First-principles data

According to AFQMC on the volume (with the RPA's size correction), SrCuSF (space group P4/nmm) has a volume from auxiliary-field quantum Monte Carlo of 16.76 Å3/atom, an AFQMC volume correction of -0.1 % and a B_AFQMC of 71 GPa. When it is measured, the volume is 16.94 Å³/atom (diffraction).
At the mBEEF level, LiCuHgSiS₄ (space group I4̄) shows a heat of formation of -0.7 eV/atom.
At the r2SCAN level, ordered SrZn₂In₀.₅Ga₁.₅ (space group P4̄m2) shows a ħω_p of 5.76 eV, a root-mean-square Fermi velocity of 8.89 ×10⁵ m/s, a ρ_0λ product of 13.6 ×10⁻¹⁶ Ω m², an ω_p,min of 5.39 eV, an ω_p,max of 5.94 eV and a ρ × λ (best axis) of 12.6 ×10⁻¹⁶ Ω m².
At the HSE06 level, Rb₂AgHg₂Cl₈ (space group C2/m) shows a calculated electronic band gap of 1.7 eV.
According to r2SCAN and r2SCAN+rVV10, anti-Ruddlesden-Popper Ca₄Sb₂O (space group I4/mmm) has a max. polar LO freq. of 399 cm-1.
According to r2SCAN, YAu₄Zn (space group C2/m) has a D(E_F) of 0.35 per eV per atom.
At the r2SCAN level, NiP₃ (space group Im3̄) shows a relative spread of the superconducting gap over the Fermi surface (r2SCAN, with any SOC correction) of 35 %, a clean-limit London penetration depth of 91 nm, a r2SCAN superconducting coherence length in the clean limit, including any spin-orbit correction of 53 nm, a λ_ep⟨(ħω)²⟩ in r²SCAN, including any correction for spin–orbit coupling of 883 meV² and a logarithmic average phonon frequency ω_log in r2SCAN, including any spin-orbit correction of 34.8 meV.
According to r2SCAN+rVV10, titanium-site manganese (Mn_Ti) (site 2 of 2) in Ti₈GaC₄ (space group C2/m) (1 of 16 replaced) has a density of electronic states g(E) within roughly 0.4 eV on either side of the Fermi level of 0.571 states/eV per atom.
According to r2SCAN, the (110) facet of Mn₁₂Fe₁₇ (space group I4̄3m) has a surface energy per unit area of 2.1 J/m2.
According to PET-OMAD-S (machine-learned potential), K₂PtP₂ (space group Cmcm) has a lowest zone-center optical phonon frequency (negative if imaginary) of 48.48 cm-1.
According to r2SCAN, Fe₂NiRuP₂ (space group Pmc2₁) has an average net Bader charge per Fe atom of 0.46 e, an average net Bader charge per Ni atom of 0.07 e, an average net Bader charge per Ru atom of 0.09 e and an average net Bader charge per P atom of -0.54 e.
According to r2SCAN+D3(BJ), NbMoSe₄ (space group Pmma) has a mass per unit volume of 6.582 g/cm^3, a mean nearest-neighbour (NN) spacing of 2.545 Å, a unit cell dimension a of 12.85 Å, a lattice constant b of 3.383 Å and a c lattice constant of 5.861 Å.
According to r2SCAN, Ba₂B₂O₅ (space group P2₁/c) has an electron m* at 7° relative to the c axis of 0.50 m₀, an effective mass of electrons at an angle of 7° to the normal of the (100) plane of 0.55 m₀ and an electron effective mass along [010] of 0.57 m₀.
According to r2SCAN, Pd3Au3Al (space group Cmmm) has a V_zz(Al) of -1.11 ×10²¹ V/m², an asymmetry parameter η of the Al EFG tensor of 0.05, an absolute value of eQV_zz/h at the aluminum nucleus of 3.95 MHz and a highest Al NQR frequency of 1.18 MHz.
At the MACE-MPA-0+D3(BJ) (machine-learned potential) level, double perovskite Ba₂LuNbO₆ shows a mean atomic volume of 15 Å3/atom.
According to r2SCAN, MgVRu₂ (space group P4/mmm) has a real dielectric function ε_1(633 nm) of 5.4 and an imaginary part of the dielectric function at 633 nm of 34.